First-principles data

Compound  Symmetry  System  Method  Remark  Result  measured
orthorhombic copper germanate  No. 51  -  r2SCANh  -  lattice parameter along the a axis 8.517 Å; b-axis length 2.939 Å; c-axis length 4.822 Å  a = 4.796, b = 8.466, c = 2.94 Å (orthorhombic, paramagnetic undimerized, 295 K, Pbmm setting, X-ray and neutron powder diffraction, on the paper's own axes)
RbAg3ZrS4  P-43m  -  r2SCAN+rVV10  -  electron effective mass 0.35 m₀  -
NbMoSi2C4  P3m1  In substituting for Mo, 1 in 4  r2SCAN+SOC  doubtful: the average over energy may be far from the value at the Fermi level itself, and can even change the other way  DOS near EF (about ±0.4 eV) 0.403 states/eV per atom  -
WLa2SrO7  No. 14  -  DD-RSH-CAM  -  theoretical Eg (DD-RSH-CAM) 5.56 eV  -
C15H7BBr4F2N2  C2/c  -  r2SCAN + spin-orbit coupling  -  valence-band spin splitting Δv 0.00 meV; spin-splitting coefficient αVB 0.00 eV Å; conduction-band spin splitting 0.00 meV; spin-splitting parameter α of the conduction band 0.00 eV Å  -
Ta2Ba2O7  No. 74  valence-band holes  HSE06 + spin-orbit coupling  -  Seebeck coefficient S at T = 600 K and doping concentration 1e+18 cm⁻³ 742 uV/K; Seebeck coefficient S at T = 600 K and doping concentration 1e+19 cm⁻³ 544 uV/K; Seebeck coefficient S at T = 600 K and doping concentration 1e+20 cm⁻³ 346 uV/K; Seebeck coefficient S at T = 600 K and doping concentration 1e+21 cm⁻³ 152 uV/K  -
orthorhombic Si2N2O(100)/trirutile-type Bi2MgO6(101) heterointerface  -  -  r2SCAN+rVV10 with HSE06 band edges  -  valence band step from Bi2MgO6 to Si2N2O 0.23 eV; conduction band step from Bi2MgO6 to Si2N2O 5.81 eV  -
Pd7Mg3P4  No. 12  -  DFT-r2SCAN  -  volume 15.6 Å³/atom  -
β-germanium disulfide  -  electrons as charge carriers  r2SCAN + spin-orbit coupling  -  Seebeck coefficient S at T = 600 K and doping concentration 1e+18 cm⁻³ -614 uV/K; Seebeck coefficient S at T = 600 K and doping concentration 1e+19 cm⁻³ -415 uV/K; Seebeck coefficient S at T = 600 K and doping concentration 1e+20 cm⁻³ -218 uV/K; Seebeck coefficient S at T = 600 K and doping concentration 1e+21 cm⁻³ -47 uV/K  -
Ga2Au8Cu  No. 12  -  DFT-r2SCAN  -  magnitude of the Ga quadrupole coupling constant 31.7 MHz; highest nuclear quadrupole resonance frequency of gallium 16.3 MHz  -
Sn3Sb  No. 44  -  r2SCAN+rVV10  -  Sn–Sb nearest-neighbor distance 3.03 Å; nearest-neighbour Sn–Sn distance 3.05 Å  -
Cd4Te3Se  No. 215  -  DFT-PBEsol  -  average lattice thermal conductivity at 300 K 4.511 W/(m K); average κL at 300 K (isotopically pure) 4.560 W/(m K)  -
Cr2Ag2PS6  No. 12  -  DFT-r2SCAN  -  average spin moment per Cr atom including induced moments 2.5 μB  -
FeSr2O3  No. 71  calculated at 300 K  r2SCAN+U  -  percentage ratio of third-order to harmonic forces under classical thermal sampling 16; percentage of the inverse lifetime of heat-carrying phonons due to four-phonon collisions 7; percentage of lattice thermal conductivity from wave-like tunnelling 4  -
VGd3O7  No. 20  -  DFT-r2SCAN  -  Curie–Weiss θ -19 K  -
AlGaCu2S4  No. 82  electrons as charge carriers  HSE06 + spin-orbit coupling  -  Seebeck coefficient S at T = 300 K and doping concentration 1e+18 cm⁻³ -307 uV/K; Seebeck coefficient S at T = 300 K and doping concentration 1e+19 cm⁻³ -131 uV/K; Seebeck coefficient S at T = 300 K and doping concentration 1e+20 cm⁻³ -35 uV/K  -